First-principles data

We ran HSE06 hybrid DFT on pyrochlore Y<sub>2</sub>Mn<sub>2</sub>O<sub>7</sub> (magnetic moments reversed on every other (001) plane) and found that its computed electronic band gap is 2.8 eV.
When GaSe (P63/mmc) is measured, the volume is 24.24 Å³/atom (diffraction). When β-gallium monoselenide in P6<sub>3</sub>/mmc, hexagonal is calculated with PBE+D3(BJ), the volume is 25 Å³ per atom.